First-principles data

Q: What does DFT-PBEsol give for MgP2H4 (Pna21)?
A: The formation energy is -0.2 eV per atom.

Q: What does DFT (r2SCAN) give for LiCa2Si3 (Fmmm)?
A: The formation energy is -0.5 eV per atom.

Task: estimate the DFT (r2SCAN) result for NbGe2 (Fddd).
Answer: formation energy -0.3 eV per atom
In experiments on NbGe2 (hexagonal, P6222), the formation enthalpy is -87.1 kJ/mol, or -0.301 eV/atom (298 K, derived from disproportionation temperature and thermodynamic data).

Q: What does r2SCAN+rVV10 give for FeZnCsTe3 (No. 25)?
A: The formation energy is -0.5 eV per atom.

Q: What does r2SCAN+U give for VMnCuO4 (No. 74)?
A: The formation energy is -1.9 eV per atom.

Q: What does DFT (r2SCAN) give for Zr2TiMoGa2 (Immm)?
A: The formation energy is -0.5 eV per atom.

Task: estimate the DFT-PBE result for NiMoP (No. 189).
Answer: formation energy -0.6 eV per atom

Task: estimate the DFT (r2SCAN) result for Ga8Fe4Lu (No. 139).
Answer: formation energy -0.2 eV per atom

Task: estimate the r2SCAN+rVV10 result for AgI7Br2 (No. 5).
Answer: formation energy -0.1 eV per atom

Q: What does r2SCAN+rVV10 give for MgNaKP (No. 129)?
A: The formation energy is -0.6 eV per atom.

Task: estimate the DFT (r2SCAN) result for celestine (SrSO4) (Pnma).
Answer: formation energy -2.4 eV per atom
In experiments on it, the formation enthalpy is -1450 kJ/mol (at 298 K).

Task: estimate the DFT (r2SCAN) result for Ti4LiSi4 (No. 12).
Answer: formation energy -0.7 eV per atom

Task: estimate the r2SCAN+rVV10 result for Zn2(OH)4·5H2O (No. 1).
Answer: formation energy -1.1 eV per atom

Q: What does DFT (r2SCAN) give for Sc7Na3S12 (No. 10)?
A: The formation energy is -2.1 eV per atom.

Q: What does DFT (r2SCAN) give for Pt2LiGe (No. 225)?
A: The formation energy is -0.5 eV per atom.

Q: What does r2SCAN+rVV10 give for orthorhombic Sr2Ge (Pnma)?
A: The formation energy is -0.7 eV per atom.

Task: estimate the DFT (r2SCAN) result for Be2Nb (No. 227).
Answer: formation energy -0.2 eV per atom
In the lab, it shows a formation enthalpy of -14.6 kcal/mol (298 K).

Task: estimate the DFT (r2SCAN) result for Ti8N5 (P-4m2).
Answer: formation energy -1.6 eV per atom

Q: What does optB86b-vdW give for NH4Cl3 (No. 160)?
A: The formation energy is -0.6 eV per atom.

Q: What does DFT-PBE give for Co3Cr5O12 (R3)?
A: The formation energy is -1.6 eV per atom.

Task: estimate the r2SCAN+rVV10 result for Fe3Ti2Sb2 (No. 160) (spin-paired calculation).
Answer: formation energy -0.2 eV per atom

Task: estimate the r2SCAN+rVV10 result for FeKCl3 (No. 62).
Answer: formation energy -1.7 eV per atom

Task: estimate the DFT (r2SCAN) result for Tl3Rb (No. 194).
Answer: formation energy -0.1 eV per atom

Task: estimate the r2SCAN+rVV10 result for Na4O3H2 (No. 12).
Answer: formation energy -1.4 eV per atom

Q: What does DFT (r2SCAN) give for GaScNaF7 (No. 5)?
A: The formation energy is -3.5 eV per atom.

Task: estimate the r2SCAN+SOC result for MoWHfC2 (No. 160) (remark: doubtful: it includes the strain energy of another functional's geometry).
Answer: formation energy -0.2 eV per atom

Task: estimate the DFT-PBE result for RuSc2B6 (No. 191).
Answer: formation energy -0.6 eV per atom

Task: estimate the DFT (r2SCAN) result for Ti4La3O12 (No. 38).
Answer: formation energy -3.6 eV per atom

Q: What does DFT-PBEsol give for rock-salt ZnO?
A: The formation energy is -1.4 eV per atom.
Measurements on ZnO (hexagonal, P63mc) find a formation enthalpy of -348 kJ/mol (293 K).

Q: What does DFT (r2SCAN) give for La2Y2Sn3Si (Amm2)?
A: The formation energy is -0.8 eV per atom.

Q: What does DFT (r2SCAN) give for NbTaMoC3 (No. 107)?
A: The formation energy is -0.5 eV per atom.

Q: What does r2SCAN+rVV10 give for Eu2SiS4 (No. 11)?
A: The formation energy is -1.8 eV per atom.